Simulation summary

At the r²SCAN level, ZrGa (I4₁/amd, #141) shows a volume of 19 Å³ per atom. Experiment gives ZrGa (I41/amd) a volume of 19.20 Å³/atom (diffraction).
According to r²SCAN, Cu3Co3Te8 (R-3m) has a unscreened plasma energy of free electrons of 3.17 eV, a least unscreened plasma energy over polarisations of 3.07 eV, a lowest plasmon of 17.67 eV, a sunlight absorbed by an opaque piece of 49 %, a daylight through a 10 nm film of 29 % and a width of hyperbolic range of 0.00 eV.
According to r2SCAN + spin-orbit coupling, p-type carriers in gunningite (ZnSO₄·H₂O) has a Seebeck coefficient at 300 K (doping 1e+18 per cm³) of 633 μV/K, a Seebeck coefficient at 300 K (doping 1e+19 per cm³) of 436 μV/K, a Seebeck coefficient at 300 K (doping 1e+20 per cm³) of 244 μV/K and a Seebeck coefficient at 300 K (doping 1e+21 per cm³) of 91 μV/K.
According to r2SCAN + spin-orbit coupling, electrons in V2O5 (Fdd2) has a Seebeck coefficient at 300 K (doping 1e+18 per cm³) of -692 μV/K, a Seebeck coefficient at 300 K (doping 1e+19 per cm³) of -494 μV/K, a Seebeck coefficient at 300 K (doping 1e+20 per cm³) of -299 μV/K and a Seebeck coefficient at 300 K (doping 1e+21 per cm³) of -121 μV/K.
At the r²SCAN level, the Zn₂PI(211) surface (I4̄2d, #122) shows a surface energy of 0.5 J/m².
According to r²SCAN, CeNiZn (P6̄2m, #189) has a site moments (Ce) of 0.37 μB.
At the r²SCAN level, the H–H complex (Hᵢ–Hᵢ) in cubic ZnSe shows a transition level above valence band (+2/0) of -0.19 eV.
At the r²SCAN level, CdAl4As4S (R3m) (remark: signs depend on the cell's orientation) shows a Pockels coefficient (r33) of 1.54 pm/V, a Pockels coefficient (r22) of -1.04 pm/V, a Pockels coefficient (r51) of -0.97 pm/V and a Pockels coefficient (r13) of -0.85 pm/V.
According to r²SCAN, ScMg₃Ni₄ (P4/mmm, #123) has a resistivity times mean free path along worst axis of 12.3 ×10⁻¹⁶ Ω m² and a spin polarisation of current of 60 %.
At the r2SCAN+rVV10 shifted to the HSE06 gap level, Tl₄PuS₄ (C2/m, #12) shows a calculated onset above band gap of 0.50 eV, an onset of direct absorption at 10 per μm of 2.80 eV, a direct absorption at 589 nm of 7.1 per μm and an efficiency of an ideal solar cell 0.5 μm thick by direct absorption of 19.1 %.
According to HSE06, Ni on Zr's site in NaCuZrS3 (Cmcm) (remark: further charges may be stable) has a transition level above valence band (-1/-2) of 0.13 eV and a transition level below conduction band (-1/-2) of 1.28 eV.
According to r2SCAN+U, AgCuPdF₆ (P4₂nm, #102) has a resistivity times mean free path along worst axis of 353 ×10⁻¹⁶ Ω m² and a spin polarisation of current of 100 %.